[PET-OMAD-S (machine-learned potential)] TlBiSe2 (thallium bismuth selenide) (R-3m, #166): minimum optical phonon frequency ω_min at the Γ point (imaginary modes negative) = 44.84 1/cm, mean linear thermal expansivity at 300 K = 20.35 10⁻⁶/K, average Grüneisen parameter at 300 K = 1.656, heat capacity at 300 K under constant pressure = 101.20 J/(mol K), entropy S at T = 298.15 K = 205.56 J/(mol K)
[PBEsol] LaB2C2 (P4/mbm, #127): minimum optical phonon frequency ω_min at the Γ point (imaginary modes negative) = 123.5 1/cm, mean linear thermal expansivity at 300 K = 4.837 10⁻⁶/K, average Grüneisen parameter at 300 K = 1.075, heat capacity at 300 K under constant pressure = 73.15 J/(mol K), entropy S at T = 298.15 K = 66.35 J/(mol K)
[PET-OMAD-S (machine-learned potential)] YAlN2 (P3m1, #156): minimum optical phonon frequency ω_min at the Γ point (imaginary modes negative) = 157.5 1/cm, mean linear thermal expansivity at 300 K = 6.499 10⁻⁶/K, in-plane (⊥ c) coefficient of linear thermal expansion at 300 K = 11.81 10⁻⁶/K, α_c at 300 K = -4.124 10⁻⁶/K, average Grüneisen parameter at 300 K = 1.140, heat capacity at 300 K under constant pressure = 75.28 J/(mol K)
[PET-OMAD-S (machine-learned potential)] layered LiRhO2 (R-3m): minimum optical phonon frequency ω_min at the Γ point (imaginary modes negative) = 166.4 1/cm, mean linear thermal expansivity at 300 K = 13.85 10⁻⁶/K, in-plane (⊥ c) coefficient of linear thermal expansion at 300 K = 15.76 10⁻⁶/K, α_c at 300 K = 10.01 10⁻⁶/K, average Grüneisen parameter at 300 K = 1.368, heat capacity at 300 K under constant pressure = 79.12 J/(mol K)
[PET-OMAD-S (machine-learned potential)] CaCN2 (R-3m): minimum optical phonon frequency ω_min at the Γ point (imaginary modes negative) = 245.7 1/cm, mean linear thermal expansivity at 300 K = 8.767 10⁻⁶/K, in-plane (⊥ c) coefficient of linear thermal expansion at 300 K = 9.555 10⁻⁶/K, α_c at 300 K = 7.190 10⁻⁶/K, average Grüneisen parameter at 300 K = 0.868, heat capacity at 300 K under constant pressure = 69.36 J/(mol K); vs observed: heat capacity 83.2 J/(mol K) (F5_1, 298 K)
[PET-OMAD-S (machine-learned potential)] ordered Mg0.5Cd0.5Te (P3m1, #156): minimum optical phonon frequency ω_min at the Γ point (imaginary modes negative) = 30.49 1/cm, mean linear thermal expansivity at 300 K = 5.317 10⁻⁶/K, in-plane (⊥ c) coefficient of linear thermal expansion at 300 K = 5.197 10⁻⁶/K, α_c at 300 K = 5.558 10⁻⁶/K, average Grüneisen parameter at 300 K = 0.506, heat capacity at 300 K under constant pressure = 47.98 J/(mol K)
[PET-OMAD-S (machine-learned potential)] CaAgTeF (P4/nmm, #129): minimum optical phonon frequency ω_min at the Γ point (imaginary modes negative) = 54.04 1/cm, mean linear thermal expansivity at 300 K = 24.34 10⁻⁶/K, average Grüneisen parameter at 300 K = 2.124, heat capacity at 300 K under constant pressure = 99.64 J/(mol K), entropy S at T = 298.15 K = 156.84 J/(mol K)
[PBEsol] tetragonal molybdenum monoboride (MoB): minimum optical phonon frequency ω_min at the Γ point (imaginary modes negative) = 164.1 1/cm, mean linear thermal expansivity at 300 K = 5.302 10⁻⁶/K, average Grüneisen parameter at 300 K = 1.729, heat capacity at 300 K under constant pressure = 37.40 J/(mol K), entropy S at T = 298.15 K = 33.92 J/(mol K); vs observed: heat capacity 39.4 J/(mol K) (polycrystal, 298.16 K, drop calorimetry), standard entropy 25.3 J/(mol K) (tetragonal, 298 K)